tetragonal rutile tin(IV) oxide (P = 4 GPa) was studied in DFT (PBEsol), where its mean atomic volume equals 12.0 Å³/atom. Measurements on SnO2 (P42/mnm) at ambient pressure find a volume of 11.91 Å³/atom (diffraction). Within DFT (PBEsol), antifluorite Li2S (Fm-3m) is found to have a mean atomic volume of 15.1 Å³/atom. In experiments on Li2S (Fm-3m), the volume is 15.62 Å³/atom (diffraction). Within PET-MAD-S 1.6 (machine-learned potential), Nb2InC MAX phase (P63/mmc) is found to have a mean atomic volume of 15.9 Å³/atom. Within DFT (r2SCAN), CaYSe2 (R-3m) is found to have a mean atomic volume of 24.7 Å³/atom. AgSbI4 (C2/c) was studied in r²SCAN+rVV10, where its mean atomic volume equals 37.1 Å³/atom. Th2P2SeS (P4mm) (1 + 1 superlattice) was studied in DFT (PBEsol), where its mean atomic volume equals 21.6 Å³/atom. Within MACE-MPA-0 (machine-learned potential), PdCuSn2 (P-3m1) is found to have a mean atomic volume of 20.1 Å³/atom. NiSi2P3 (Cmc2_1) was studied in DFT (r2SCAN), where its mean atomic volume equals 17.2 Å³/atom.